We ran PBEsol on Ba$_2$CdO$_3$ in P$\bar{3}$m1 and found that its average volume per atom is 17.8 Å^3/atom.
When CoMgSb in F$\bar{4}$3m is calculated with LDA, the average volume per atom is 17.2 Å^3/atom.
Measurements on TiSe2 (P-3m1) find a volume of 21.60 Å³/atom (diffraction). When TiSe$_2$ (titanium diselenide) in P6$_3$/mmc is calculated with r²SCAN+D4, the average volume per atom is 22.8 Å^3/atom.
In experiments on Ta2Se (P4/nmm), the volume is 18.67 Å³/atom (diffraction). We ran r2SCAN on Ta$_2$Se in P4/nmm and found that its average volume per atom is 19.5 Å^3/atom.
We ran r2SCAN on La$_2$PdAl$_4$Ge$_2$ in I4/mmm and found that its average volume per atom is 21.0 Å^3/atom.
We ran MACE-MPA-0 (machine-learned potential) on Pd$_6$Ag$_2$B in Fm$\bar{3}$m and found that its average volume per atom is 15.2 Å^3/atom.
We ran r2SCAN on Ba$_3$ZnTiN$_4$ in Pnna (nonmagnetic calculation) and found that its average volume per atom is 18.4 Å^3/atom.
We ran r²SCAN+rVV10 on a random alloy of Hg0.491Mg0.509S in F-43m and found that its average volume per atom is 23.9 Å^3/atom.